{"compound": "MgAl2 intermetallic", "space_group": "Fd-3m", "method": "r²SCAN", "energy above the hull (EAH) [meV/atom]": 1, "E_coh [eV/atom]": 2.97, "electronic density of states at the Fermi level N(EF) [per eV per atom]": 0.33, "band-structure Sommerfeld coefficient γ_band [mJ/(mol K²)]": 2.34, "calculated density [g/cc]": 2.36}
{"compound": "ZnNbF6", "space_group": "P312", "method": "r²SCAN", "entropy of lattice vibrations at 50 K [J/(mol K)]": 17.6, "entropy of lattice vibrations at 100 K [J/(mol K)]": 60.0, "entropy of lattice vibrations at 200 K [J/(mol K)]": 141.6, "entropy of lattice vibrations at 298 K [J/(mol K)]": 204.8, "entropy of lattice vibrations at 600 K [J/(mol K)]": 332.0, "entropy of lattice vibrations at 1000 K [J/(mol K)]": 431.2}
{"compound": "Mg2Pt intermetallic", "space_group": "I4/mcm", "method": "r²SCAN", "isochoric molar heat capacity at 50 K [J/(mol K)]": 19.8, "isochoric molar heat capacity at 100 K [J/(mol K)]": 44.1, "isochoric molar heat capacity at 200 K [J/(mol K)]": 63.6, "isochoric molar heat capacity at 298 K [J/(mol K)]": 69.3, "isochoric molar heat capacity at 600 K [J/(mol K)]": 73.5, "isochoric molar heat capacity at 1000 K [J/(mol K)]": 74.4}
{"compound": "strontium molybdenum trioxide (SrMoO3)", "space_group": "Imma", "system": "(001) in-plane biaxial strain of -1.6%", "method": "PBEsol+DMFT", "γ [mJ/(mol K²)]": 6.365, "lab value": "SrMoO3 (Imma): Sommerfeld coefficient 7.9 mJ/(mol K²) (roughly, from the heat capacity, on single crystals)"}
{"compound": "rubidium manganese selenide (Rb2MnSe2)", "space_group": "Ibam", "method": "r2SCAN+rVV10", "isochoric molar heat capacity at 50 K [J/(mol K)]": 65.0, "isochoric molar heat capacity at 100 K [J/(mol K)]": 99.5, "isochoric molar heat capacity at 200 K [J/(mol K)]": 117.0, "isochoric molar heat capacity at 298 K [J/(mol K)]": 121.0, "isochoric molar heat capacity at 600 K [J/(mol K)]": 124.0, "isochoric molar heat capacity at 1000 K [J/(mol K)]": 124.5}
{"compound": "potassium uranium neptunium sulfide (K4UNp3S8)", "space_group": "R-3m", "method": "r2SCAN+rVV10", "energy above the hull (EAH) [meV/atom]": 0.0, "E_coh [eV/atom]": 4.97, "electronic density of states at the Fermi level N(EF) [per eV per atom]": 0.05, "band-structure Sommerfeld coefficient γ_band [mJ/(mol K²)]": 1.9, "calculated density [g/cc]": 5.24, "formation energy with SOC [eV/atom]": -1.835}
{"compound": "cesium nickel fluoride (Cs4Ni3F10)", "space_group": "Cmce", "method": "r2SCAN+U", "entropy of lattice vibrations at 50 K [J/(mol K)]": 76, "entropy of lattice vibrations at 100 K [J/(mol K)]": 197, "entropy of lattice vibrations at 200 K [J/(mol K)]": 400, "entropy of lattice vibrations at 298 K [J/(mol K)]": 544, "entropy of lattice vibrations at 600 K [J/(mol K)]": 824, "entropy of lattice vibrations at 1000 K [J/(mol K)]": 1037}
{"compound": "La2Ni3Rh", "space_group": "R-3m", "method": "r²SCAN", "energy above the hull (EAH) [meV/atom]": 42, "E_coh [eV/atom]": 4.95, "electronic density of states at the Fermi level N(EF) [per eV per atom]": 0.67, "band-structure Sommerfeld coefficient γ_band [mJ/(mol K²)]": 9.48, "calculated density [g/cc]": 9.16}
{"compound": "Cr4CP3", "space_group": "C2", "system": "P = 8 GPa", "method": "PBEsol+DMFT", "γ [mJ/(mol K²)]": 15.208}
{"compound": "Ag3TaS4", "space_group": "P-43m", "method": "r2SCAN+rVV10", "isochoric molar heat capacity at 50 K [J/(mol K)]": 71.2, "isochoric molar heat capacity at 100 K [J/(mol K)]": 119.2, "isochoric molar heat capacity at 200 K [J/(mol K)]": 166.4, "isochoric molar heat capacity at 298 K [J/(mol K)]": 182.4, "isochoric molar heat capacity at 600 K [J/(mol K)]": 195.2, "isochoric molar heat capacity at 1000 K [J/(mol K)]": 197.6}
{"compound": "lanthanum iridium zinc germanide (La2Ir4ZnGe3)", "space_group": "P-4m2", "method": "r²SCAN", "energy above the hull (EAH) [meV/atom]": 0.0, "E_coh [eV/atom]": 5.77, "electronic density of states at the Fermi level N(EF) [per eV per atom]": 0.61, "band-structure Sommerfeld coefficient γ_band [mJ/(mol K²)]": 14.3, "calculated density [g/cc]": 11.86, "formation energy with SOC [eV/atom]": -0.806}
{"compound": "ScCrPd4Ga2 intermetallic", "space_group": "P4/mmm", "method": "r²SCAN", "energy above the hull (EAH) [meV/atom]": 47, "E_coh [eV/atom]": 4.35, "electronic density of states at the Fermi level N(EF) [per eV per atom]": 0.28, "band-structure Sommerfeld coefficient γ_band [mJ/(mol K²)]": 5.28, "calculated density [g/cc]": 9.08}
{"compound": "Y4Ga6Al7 intermetallic", "space_group": "Im-3m", "method": "r²SCAN", "energy above the hull (EAH) [meV/atom]": 30, "E_coh [eV/atom]": 3.94, "electronic density of states at the Fermi level N(EF) [per eV per atom]": 0.36, "band-structure Sommerfeld coefficient γ_band [mJ/(mol K²)]": 14.4, "calculated density [g/cc]": 4.95}
{"compound": "Y2AlSn", "space_group": "P21/m", "method": "r²SCAN", "energy above the hull (EAH) [meV/atom]": 58, "E_coh [eV/atom]": 4.48, "electronic density of states at the Fermi level N(EF) [per eV per atom]": 0.65, "band-structure Sommerfeld coefficient γ_band [mJ/(mol K²)]": 6.16, "calculated density [g/cc]": 5.09, "formation energy with SOC [eV/atom]": -0.709}
{"compound": "double hexagonal close-packed elemental cerium (Ce)", "method": "r²SCAN", "energy above the hull (EAH) [meV/atom]": 70, "E_coh [eV/atom]": 3.90, "electronic density of states at the Fermi level N(EF) [per eV per atom]": 1.92, "band-structure Sommerfeld coefficient γ_band [mJ/(mol K²)]": 4.51, "calculated density [g/cc]": 9.01, "lab value": "Ce (Fm-3m): cohesive energy 101 kcal/mol, or 4.38 eV per atom, Sommerfeld coefficient 12.8 mJ/(mol K²); Ce (fcc, Fm-3m): density 6.78 g/cm³ (293 K)"}
{"compound": "ZrCo2Zn intermetallic", "space_group": "P4/mmm", "method": "r²SCAN", "energy above the hull (EAH) [meV/atom]": 126, "E_coh [eV/atom]": 4.29, "electronic density of states at the Fermi level N(EF) [per eV per atom]": 0.08, "band-structure Sommerfeld coefficient γ_band [mJ/(mol K²)]": 0.76, "calculated density [g/cc]": 8.26}
{"compound": "zirconium nickel boride (ZrNi3B)", "space_group": "Pm-3m", "method": "PBEsol+DMFT", "γ [mJ/(mol K²)]": 12.425}
{"compound": "lanthanum yttrium telluride (LaYTe2)", "space_group": "R-3m", "method": "r2SCAN+rVV10", "energy above the hull (EAH) [meV/atom]": 11, "E_coh [eV/atom]": 5.09, "electronic density of states at the Fermi level N(EF) [per eV per atom]": 0.60, "band-structure Sommerfeld coefficient γ_band [mJ/(mol K²)]": 5.68, "calculated density [g/cc]": 6.42, "formation energy with SOC [eV/atom]": -1.691}
{"compound": "Ba3Ag4Zn4 intermetallic", "space_group": "Immm", "method": "r²SCAN", "energy above the hull (EAH) [meV/atom]": 50, "E_coh [eV/atom]": 2.36, "electronic density of states at the Fermi level N(EF) [per eV per atom]": 0.58, "band-structure Sommerfeld coefficient γ_band [mJ/(mol K²)]": 15.1, "calculated density [g/cc]": 6.30}
{"compound": "Hf4Ir3Pd intermetallic", "space_group": "Pm", "method": "r²SCAN", "energy above the hull (EAH) [meV/atom]": 21, "E_coh [eV/atom]": 7.31, "electronic density of states at the Fermi level N(EF) [per eV per atom]": 0.73, "band-structure Sommerfeld coefficient γ_band [mJ/(mol K²)]": 13.68, "calculated density [g/cc]": 16.04, "formation energy with SOC [eV/atom]": -0.950}
{"compound": "AuPd2In intermetallic", "space_group": "P4/mmm", "method": "PET-OMAD-S (machine-learned potential)", "wavenumber of the lowest-lying optical phonon at the Brillouin zone centre (negative if imaginary) [1/cm]": 94.14, "coefficient of linear expansion at 300 K averaged over the three principal axes [ppm/K]": 17.53, "Grüneisen constant γ at 300 K": 3.284, "Cp (300 K) [J/(mol K)]": 101.84, "entropy (298.15 K) [J/(mol K)]": 162.24}
{"compound": "silver titanium fluoride (AgTiF6)", "space_group": "P-1", "method": "r²SCAN", "isochoric molar heat capacity at 50 K [J/(mol K)]": 42.4, "isochoric molar heat capacity at 100 K [J/(mol K)]": 89.6, "isochoric molar heat capacity at 200 K [J/(mol K)]": 143.2, "isochoric molar heat capacity at 298 K [J/(mol K)]": 167.2, "isochoric molar heat capacity at 600 K [J/(mol K)]": 190.4, "isochoric molar heat capacity at 1000 K [J/(mol K)]": 196.0}
{"compound": "Ti4ZnSiN2", "space_group": "P-6m2", "method": "r²SCAN", "energy above the hull (EAH) [meV/atom]": 78, "E_coh [eV/atom]": 5.53, "electronic density of states at the Fermi level N(EF) [per eV per atom]": 0.53, "band-structure Sommerfeld coefficient γ_band [mJ/(mol K²)]": 10.08, "calculated density [g/cc]": 5.14}
{"compound": "CrFeRh2 intermetallic", "space_group": "I4/mmm", "method": "r²SCAN", "energy above the hull (EAH) [meV/atom]": 15, "E_coh [eV/atom]": 4.94, "electronic density of states at the Fermi level N(EF) [per eV per atom]": 0.65, "band-structure Sommerfeld coefficient γ_band [mJ/(mol K²)]": 6.12, "calculated density [g/cc]": 9.83}